compound, symmetry, system, experimental value, method, remark, result
Ag3Sn alloyed with Pd at 9 of 18 Ag positions and Pb at 1 of 6 Sn positions, -, -, -, r2SCAN meta-GGA, it fails the test of stability, ΔV/V on formation from the elements -8.77 %; formation energy relative to the pure elements -0.286 eV/atom; energy relative to competing phases 0.053 eV/atom
Ba11Sr4, P42/mnm, -, -, r2SCAN meta-GGA, -, hull distance 46 meV/atom; cohesion energy 1.95 eV atom⁻¹; total density of states (TDOS) at EF 1.05 per eV per atom; band value of the electronic specific heat coefficient 37.2 mJ/(mol K²); density ρ 3.15 g/cm3
amorphous Sb28Te10Se62, -, -, -, r2SCAN+rVV10, a learned potential made the glass, S_vib(300 K) 5.50 k_B per atom; zero-point energy per atom 21.4 meV/atom
Ni12Yb2P7, P-6, -, "Sommerfeld coefficient 399 mJ/(mol K²) (Zr2Fe12P7 type, heavy-fermion compound)", r2SCAN meta-GGA, -, hull distance 0.0 meV/atom; cohesion energy 4.76 eV atom⁻¹; total density of states (TDOS) at EF 0.76 per eV per atom; band value of the electronic specific heat coefficient 37.4 mJ/(mol K²); density ρ 8.29 g/cm3; SOC-corrected formation energy -0.784 eV atom⁻¹
Cr3Hf2Si4, P21/c, -, -, r2SCAN meta-GGA, -, hull distance 0.0 meV/atom; cohesion energy 5.18 eV atom⁻¹; total density of states (TDOS) at EF 0.31 per eV per atom; band value of the electronic specific heat coefficient 6.57 mJ/(mol K²); density ρ 8.15 g/cm3; SOC-corrected formation energy -0.525 eV atom⁻¹
Cu2AgK3Br8, P-3m1, -, -, r2SCAN+U+rVV10, -, hull distance 67 meV/atom; total density of states (TDOS) at EF 0.30 per eV per atom; band value of the electronic specific heat coefficient 9.8 mJ/(mol K²); density ρ 3.90 g/cm3
cesium tetrafluorobromate (CsBrF4), Immm, -, -, r2SCAN meta-GGA, -, phonon contribution to the entropy (T = 50 K) 42.6 J/(mol K); phonon contribution to the entropy (T = 100 K) 93.6 J/(mol K); phonon contribution to the entropy (T = 200 K) 166.8 J/(mol K); phonon contribution to the entropy (T = 298 K) 217.8 J/(mol K); phonon contribution to the entropy (T = 600 K) 316.2 J/(mol K); phonon contribution to the entropy (T = 1000 K) 391.2 J/(mol K)
SnCu14Ni, Amm2, -, -, r2SCAN meta-GGA, -, hull distance 51 meV/atom; cohesion energy 3.88 eV atom⁻¹; total density of states (TDOS) at EF 0.32 per eV per atom; band value of the electronic specific heat coefficient 12.2 mJ/(mol K²); density ρ 9.23 g/cm3; SOC-corrected formation energy 0.024 eV atom⁻¹
PdNi4, -, "(110) film, about 8 Å thick ({210} on the underlying cubic axes), with Pt for the outermost Ni", -, PBEsol+DMFT, -, coefficient of the T-linear term in the electronic heat capacity 81.10 mJ/(mol K²)
amorphous (Ta2O5)0.709(HfO2)0.188(TiO2)0.103, -, -, -, r2SCAN+rVV10, a learned potential made the glass, S_vib(300 K) 2.44 k_B per atom; zero-point energy per atom 71.7 meV/atom
FeN4, P-1, -2% biaxial strain in the (001) plane, -, PBEsol+DMFT, -, coefficient of the T-linear term in the electronic heat capacity 5.010 mJ/(mol K²)
V2Ni9Sn, P4/mmm, -, -, r2SCAN meta-GGA, -, hull distance 34 meV/atom; cohesion energy 4.70 eV atom⁻¹; total density of states (TDOS) at EF 0.70 per eV per atom; band value of the electronic specific heat coefficient 19.8 mJ/(mol K²); density ρ 9.04 g/cm3; SOC-corrected formation energy -0.160 eV atom⁻¹
AlIn7, Fm-3m, -, -, r2SCAN meta-GGA, -, cohesion energy 2.48 eV atom⁻¹; total density of states (TDOS) at EF 0.49 per eV per atom; band value of the electronic specific heat coefficient 9.28 mJ/(mol K²); density ρ 6.87 g/cm3
Sn2InS3, Immm, -, -, r2SCAN meta-GGA, -, hull distance 146 meV/atom; cohesion energy 3.39 eV atom⁻¹; total density of states (TDOS) at EF 0.22 per eV per atom; band value of the electronic specific heat coefficient 3.12 mJ/(mol K²); density ρ 5.20 g/cm3; SOC-corrected formation energy -0.413 eV atom⁻¹
uranium diboride (UB2), P6/mmm, -, "cohesive energy 430.3 kcal/mol (derived from the formation enthalpy), Sommerfeld coefficient 9.39 mJ/(mol K²), density 12.7 g/cm³ (hexagonal), formation enthalpy -164.4 kJ/mol (298.15 K, fluorine combustion calorimetry)", r2SCAN meta-GGA, -, hull distance 0.0 meV/atom; cohesion energy 6.55 eV atom⁻¹; total density of states (TDOS) at EF 0.66 per eV per atom; band value of the electronic specific heat coefficient 4.65 mJ/(mol K²); density ρ 12.9 g/cm3; SOC-corrected formation energy -0.626 eV atom⁻¹
amorphous Fe78Hf8B14, -, -, -, r2SCAN meta-GGA, a learned potential made the glass, S_vib(300 K) 3.26 k_B per atom; zero-point energy per atom 44.2 meV/atom